Simulation summary

We ran r²SCAN on Hf5FeZn4 (space group P4/mmm) and found that its saturation magnetization is 0.035 T and its spin polarization P at the Fermi energy is 2 %.
We ran r²SCAN on pyrochlore Pt2In2O7 and found that its Fröhlich polaron constant α of conduction electrons is 0.899, its binding energy of the electron polaron is 36 meV, its electron polaron mass is 0.48 m₀, its hole–LO-phonon Fröhlich coupling αh is 2.12, its binding energy of the hole polaron is 86 meV and its hole polaron effective mass is 3.9 m₀.
When MoSi2N4 on SnSb2Te4 is calculated with r2SCAN+rVV10 with HSE06 band edges (remark: this method failed a lab check: barrier for holes), the valence-band offset (SnSb2Te4 minus MoSi2N4) is 1.01 eV.
We ran r2SCAN+rVV10 with HSE06 band edges on an oxygen dopant on a phosphorus site in In3AsP2 (space group Cc) (at (0.38, 0.42, 0.13), Wyckoff 4a) and found that its number of unpaired electrons in the +1 charge state is 0.00 and its number of unpaired electrons in the 0 charge state is 1.
We ran r²SCAN on Li on Zn's site next to a vacancy of In in InGaZnO4 (space group P2/m) (an ordered alloy) (remark: Li_Zn–v_In(0) can rearrange into a lower defect; the host may rearrange around Li_Zn–v_In(0); the host may rearrange around Li_Zn–v_In(-1); Li_Zn–v_In can rearrange into a lower defect) and found that its acceptor ionization energy (0/-1) is 0.23 eV.
We ran r²SCAN on Ba2Pd6As3 (space group P-62m) and found that its As 4p electron count per atom (filled states) is 3.9 and its occupied As 4p band centre relative to EF is -3.46 eV.
We ran r2SCAN+rVV10 on Zn2InPS2 (space group Pca2_1) and found that its net magnetization is 0.00 μB/atom.
We ran HSE on C14H10Cl2N2 (space group P2_1/c) and found that its computed smallest direct gap is 3.21 eV and its computed Eg^SOC is 3.05 eV.
When ordered Cu2Sn0.5Ge0.5 (space group Cmcm) is calculated with GGA-PBEsol, the E_f is -0.02 eV/atom.
Experimentally, ZrN (Fm-3m) has a plasma energy of 7.35 eV (film, 295 K, Drude-Lorentz fit to published optical spectra). When rock-salt ZrN (space group Fm-3m) is calculated with r2SCAN+SOC, the average DOS within approximately ±0.2 eV of the Fermi level is 0.322 states/eV per atom, the mean Fermi velocity ⟨vF⟩ is 10.43 10⁵ m/s, the direction-averaged ωp is 8.879 eV and the direction-averaged resistivity scaling figure of merit (ρ0λ) is 6.708 10⁻¹⁶ Ω m².
When BaAg2SiTe4(031) surface (space group I222) is calculated with r²SCAN, the surface energy per unit area is 0.33 J m-2.
We ran r²SCAN on Sc4InS2 (space group Cmcm) and found that its volume per atom is 20.6 Å³ per atom.
We ran r2SCAN + SOC on ordered Cd0.5Zn0.5Se (space group P3m1) and found that its Seebeck coefficient S of the undoped material at 600 K is -768 μV K⁻¹ and its Seebeck coefficient S of the undoped material at 900 K is -519 μV K⁻¹.
Measurements on SiC (P63mc) find a volume of 10.34 Å³/atom (diffraction). We ran MACE-MPA-0 (machine-learned potential) on 2H-SiC (space group P6_3mc) and found that its volume per atom is 10.6 Å³ per atom.
When CaMg3 (space group Fm-3m) is calculated with r²SCAN, the ratio of absorption cross-section to particle volume for a small sphere suspended in water at wavelengths of 400 to 700 nm is 18 μm²/μm³ and the ratio of absorption cross-section to particle volume for a small sphere suspended in water at wavelengths of 700 to 1350 nm is 3.9 μm²/μm³.
When La2Au4ZnBi (space group P-3m1) is calculated with r²SCAN, the ε′(633 nm) is 0.78 and the dielectric loss factor ε″ at 633 nm wavelength is 19.